Crystal & Space group & Case & measured & Functional & Calculated band gap [eV] \\
\hline
fluorite-type SrCl2 & Fm-3m & +1% biaxial strain in the (001) plane & unstrained SrCl2 (Fm-3m): band gap 7.5 eV (Cl K and L2) & GW (G₀W₀@LDA) & 7.62 \\
KAuO2 & Cmce & - & - & r2SCANh & 2.98 \\
alpha-GeTe & R3m & at 2 GPa & GeTe (R3m) at ambient pressure: optical gap 0.8 eV (crystalline, approximate absorption edge, probably Burstein-shifted above the true gap) & PBE & 0.50 \\
NbBr5 & P-1 & - & NbBr5 (phase not stated): band gap 2.0 eV & HSE06 & 2.47 \\
PtPb2 & Pa-3 & - & - & PBE & 0.00 \\
Al(OH)3 & P1 & - & - & r2SCAN+D4 & 5.97 \\
Ba3PbTa2O9 & P63/mmc & - & - & r2SCAN & 3.37 \\
K2HfNiAs2 & P-4m2 & - & - & HSE06 & 0.49 \\